Calculated properties

* Co3MnO8 [#186]: r2SCAN+U lattice vibrational entropy at 50 K 4 J/(mol K), lattice vibrational entropy at 100 K 22 J/(mol K), lattice vibrational entropy at 200 K 83 J/(mol K), lattice vibrational entropy at 298 K 151 J/(mol K), lattice vibrational entropy at 600 K 319 J/(mol K), lattice vibrational entropy at 1000 K 462 J/(mol K)
* W2VSi2Ge [#65]: PBEsol+DMFT electronic specific heat coefficient 10.878 mJ/(mol K²)
* AgAlSe2 [#84]: r²SCAN entropy at 298.15 K 159.28 J/(mol K)
* LiZr2Zn3 [#212]: r2SCAN, harmonic, at constant volume harmonic phonon specific heat Cph at 298 K using the r2SCAN functional 138.0 J/(mol K)
* BaLa4Cu4FeO13 [#83]: r²SCAN energy above the convex hull 0.0 meV per atom, cohesive energy per atom 5.65 eV atom⁻¹, density of states at the Fermi energy 0.20 per eV per atom, unrenormalized Sommerfeld coefficient γ0 10.8 mJ/(mol K²), ρ_calc 6.96 g/cc
* CrIr3 [#221]: PBEsol+DMFT electronic specific heat coefficient 17.412 mJ/(mol K²)
* NbNiSn [#216]: r²SCAN energy above the convex hull 97 meV per atom, cohesive energy per atom 4.97 eV atom⁻¹, density of states at the Fermi energy 1.12 per eV per atom, unrenormalized Sommerfeld coefficient γ0 7.95 mJ/(mol K²), ρ_calc 8.42 g/cc, heat of formation with spin-orbit effects included -0.191 eV atom⁻¹
* MgYScNi2 [#119], cell parameters taken from MgYScPt2: PBEsol+DMFT electronic specific heat coefficient 12.035 mJ/(mol K²)
* melt-quenched amorphous TiO2-HfO2-ZrO2-Nb2O5 (molar ratio 41.3:32.8:20.1:5.8): r2SCAN+rVV10 (remark: a learned potential made the glass) phonon entropy at 300 K 2.21 k_B per atom, zero-point energy (ZPE) 71.7 meV per atom
* La5Ga2Bi [#140]: r²SCAN energy above the convex hull 3 meV per atom, cohesive energy per atom 4.16 eV atom⁻¹, density of states at the Fermi energy 0.71 per eV per atom, unrenormalized Sommerfeld coefficient γ0 13.36 mJ/(mol K²), ρ_calc 6.80 g/cc, heat of formation with spin-orbit effects included -0.700 eV atom⁻¹
* MnNbTe4 [#10]: r2SCAN+rVV10 energy above the convex hull 65 meV per atom, cohesive energy per atom 3.80 eV atom⁻¹, density of states at the Fermi energy 0.37 per eV per atom, unrenormalized Sommerfeld coefficient γ0 5.22 mJ/(mol K²), ρ_calc 6.58 g/cc, heat of formation with spin-orbit effects included -0.420 eV atom⁻¹
* MoP [#187]: PBEsol+DMFT electronic specific heat coefficient 2.010 mJ/(mol K²) [experiment: Sommerfeld coefficient = 2.38 mJ/(mol K²) (from the heat capacity, on a single crystal)]
* Ti6C3S2 [C2/m], +2% biaxial strain in the (100) plane, other dimensions held: PBEsol+DMFT electronic specific heat coefficient 13.35 mJ/(mol K²)
* NbWSe4 [Pm]: PBEsol+DMFT electronic specific heat coefficient 7.116 mJ/(mol K²)
* Cd4Te3S [#25]: r2SCAN+rVV10 lattice vibrational entropy at 50 K 80.0 J/(mol K), lattice vibrational entropy at 100 K 167.2 J/(mol K), lattice vibrational entropy at 200 K 286.4 J/(mol K), lattice vibrational entropy at 298 K 361.6 J/(mol K), lattice vibrational entropy at 600 K 498.4 J/(mol K), lattice vibrational entropy at 1000 K 600.0 J/(mol K)
* Zr3NiN [#63]: r²SCAN energy above the convex hull 0.0 meV per atom, cohesive energy per atom 6.35 eV atom⁻¹, density of states at the Fermi energy 0.47 per eV per atom, unrenormalized Sommerfeld coefficient γ0 5.55 mJ/(mol K²), ρ_calc 7.12 g/cc
* CoIn2 [#123]: r²SCAN energy above the convex hull 53 meV per atom, cohesive energy per atom 3.13 eV atom⁻¹, density of states at the Fermi energy 0.83 per eV per atom, unrenormalized Sommerfeld coefficient γ0 5.85 mJ/(mol K²), ρ_calc 8.18 g/cc [experiment: CoIn2 (CuMg2 type, Fddd): density = 8.68 g/cm³]
* CePr3N4 [Cmmm]: r²SCAN energy above the convex hull 9 meV per atom, density of states at the Fermi energy 0.55 per eV per atom, unrenormalized Sommerfeld coefficient γ0 10.40 mJ/(mol K²), ρ_calc 7.44 g/cc, total magnetic moment without the Pr 4f contribution 0.49 μB per formula unit
* Ba2Cu2SeSF2 [#99]: r²SCAN isochoric heat capacity CV at T = 50 K 76.0 J/(mol K), isochoric heat capacity CV at T = 100 K 136.8 J/(mol K), isochoric heat capacity CV at T = 200 K 178.4 J/(mol K), isochoric heat capacity CV at T = 298 K 189.6 J/(mol K), isochoric heat capacity CV at T = 600 K 196.8 J/(mol K), isochoric heat capacity CV at T = 1000 K 198.4 J/(mol K)
* Ti6CN [P-31c]: r2SCAN+DMFT at 600 K with a fixed double counting smaller of the magnetic-ion shares of the valence and conduction band edge states in DMFT, taken as 0 when no gap exists or a wide band sets it 0.00 %, electronic heat capacity coefficient by DMFT 17.28 mJ/(mol K²)
* Sr4Rh2CuZn [P-6m2]: r2SCAN+rVV10 energy above the convex hull 3 meV per atom, cohesive energy per atom 3.41 eV atom⁻¹, density of states at the Fermi energy 0.68 per eV per atom, unrenormalized Sommerfeld coefficient γ0 12.88 mJ/(mol K²), ρ_calc 4.54 g/cc
* Y7ZrW4N16 [#6]: r2SCAN, quasi-harmonic to first order, at constant pressure, with the electrons' part, if any constant-pressure heat capacity Cp at 300 K computed with the r2SCAN functional 538 J/(mol K)
* PdCu12Au3 [#123]: r²SCAN energy above the convex hull 0.0 meV per atom, cohesive energy per atom 3.88 eV atom⁻¹, density of states at the Fermi energy 0.23 per eV per atom, unrenormalized Sommerfeld coefficient γ0 8.5 mJ/(mol K²), ρ_calc 11.79 g/cc, heat of formation with spin-orbit effects included -0.070 eV atom⁻¹
* Ca4Bi2O9 [#165]: r2SCAN, harmonic, at constant volume harmonic phonon specific heat Cph at 298 K using the r2SCAN functional 303 J/(mol K)
* NaLi2AcBi2 [#164]: r2SCAN+rVV10 isochoric heat capacity CV at T = 50 K 63.0 J/(mol K), isochoric heat capacity CV at T = 100 K 100.8 J/(mol K), isochoric heat capacity CV at T = 200 K 131.4 J/(mol K), isochoric heat capacity CV at T = 298 K 140.4 J/(mol K), isochoric heat capacity CV at T = 600 K 147.0 J/(mol K), isochoric heat capacity CV at T = 1000 K 148.8 J/(mol K)
* NbNiGe [#62]: r²SCAN Cp at 300 K 71.4 J/(mol K), specific heat (300 K) 0.319 J/g·K, Cel 1.2 J/(mol K)
* Ba2UMg2As4 [C2/m]: r2SCAN+rVV10 energy above the convex hull 14 meV per atom, cohesive energy per atom 4.11 eV atom⁻¹, density of states at the Fermi energy 0.21 per eV per atom, unrenormalized Sommerfeld coefficient γ0 4.41 mJ/(mol K²), ρ_calc 5.78 g/cc, heat of formation with spin-orbit effects included -1.183 eV atom⁻¹
* Sc2Cu3Ga [#69]: r²SCAN energy above the convex hull 55 meV per atom, cohesive energy per atom 4.11 eV atom⁻¹, density of states at the Fermi energy 0.60 per eV per atom, unrenormalized Sommerfeld coefficient γ0 8.52 mJ/(mol K²), ρ_calc 6.12 g/cc
* Sc4PtPd2Zn [#166]: PBEsol+DMFT electronic specific heat coefficient 15.560 mJ/(mol K²)
* Ag5Te2Se2 [#12]: r2SCAN+rVV10 energy above the convex hull 93 meV per atom, cohesive energy per atom 2.92 eV atom⁻¹, density of states at the Fermi energy 0.32 per eV per atom, unrenormalized Sommerfeld coefficient γ0 6.84 mJ/(mol K²), ρ_calc 7.34 g/cc, heat of formation with spin-orbit effects included -0.002 eV atom⁻¹
* CuGaCr4Se8 [F-43m]: r²SCAN lattice vibrational entropy at 50 K 38 J/(mol K), lattice vibrational entropy at 100 K 139 J/(mol K), lattice vibrational entropy at 200 K 319 J/(mol K), lattice vibrational entropy at 298 K 444 J/(mol K), lattice vibrational entropy at 600 K 679 J/(mol K), lattice vibrational entropy at 1000 K 855 J/(mol K)
* TiAlN2 (11-20) surface [#166], 4.3 Å slab: PBEsol+DMFT electronic specific heat coefficient 8.252 mJ/(mol K²)